Simulation summary

compound & symmetry & case & theory & remark & result & measured \\
\hline
CaBaAsF & P4/nmm, #129 & - & HSE06 & - & calculated bandgap 2.2 eV & - \\
inverse Heusler GaNiMn₂ & F4̄3m, #216 & - & r2SCAN + spin-orbit coupling & - & μ₀M_spin 0.10 T & - \\
Ru₆HfP₄ & P6̄m2, #187 & - & r2SCAN & - & volume-normalised absorption cross-section of a small spherical particle in water over 400–700 nm 9.6 μm²/μm³; volume-normalised absorption cross-section of a small spherical particle in water over 700–1350 nm 3.6 μm²/μm³ & - \\
Na6RuF12 & P-1 & - & r2SCAN & - & ruthenium electric field gradient (Vzz) -1.68 ×10²¹ V/m²; EFG asymmetry (Ru) 0.38; Ru NQCC (absolute value) 18.7 MHz; highest NQR transition frequency for Ru 5.45 MHz & - \\
Al₂ZnSe₃S & P1, #1 & - & r2SCAN & signs depend on the cell's orientation & EO coefficient r11 0.05 pm/V; EO coefficient r21 0.03 pm/V; EO coefficient r31 -0.02 pm/V; EO coefficient r12 -0.01 pm/V; EO coefficient r61 0.01 pm/V; EO coefficient r62 0.01 pm/V & - \\
NaLi2LaP2 & P-3m1 & (10-10) surface, 11.1 Å film & HSE06 & - & calculated Eg (direct) 1.361 eV & - \\
orthorhombic FeNdO₃ & - & - & AM05 & - & length of lattice vector a 5.627 Å; b-axis lattice constant 7.690 Å; cell length c 5.386 Å & a = 5.59, b = 7.76, c = 5.45 Å (orthorhombic perovskite, 300 K, Pnma setting, neutron powder diffraction, on the paper's own axes) \\
Nb₂MnSe₆ & C2/m, #12 & - & rVV10 & not the ground state & magnetic moment per atom 0.3 Bohr magnetons per atom & - \\